Q: What does PBE0@PBE give for rock-salt BaSe [No. 225]?
A: The computed energy gap is 3.43 eV.
Experiment gives it a band gap of 3.42 eV (NaCl structure, 2 K, indirect, X-Gamma).

Q: What does HSE06 give for LaPO4 [I41/amd]?
A: The computed energy gap is 7.29 eV.
Experimentally, LaPO4 (P21/c) has an optical gap of 8.0 eV (host exciton creation energy near 10 K).

Q: What does HSE06 give for a sheet of CrBr3 (+1.5% biaxial strain in its plane)?
A: The computed energy gap is 2.89 eV.

Task: estimate the PBE+U result for trigonal ordered K<sub>1.5</sub>Rb<sub>0.5</sub>CrO<sub>4</sub> [No. 164] (remark: doubtful).
Answer: computed energy gap 3.20 eV

Task: estimate the HSEsol result for rhombohedral In3 O6 Sc1 [No. 155].
Answer: computed energy gap 3.67 eV

Task: estimate the r2SCAN result for Cs2Al2As2O7 [Imm2].
Answer: computed energy gap 4.07 eV

Task: estimate the r2SCAN result for tetragonal Cl2 Cs1 F2 In1 [No. 123].
Answer: computed energy gap 4.13 eV

Task: estimate the r2SCAN result for the (11-20) surface of RbSbF6 [R-3] (15.5 Å film).
Answer: computed energy gap 6.23 eV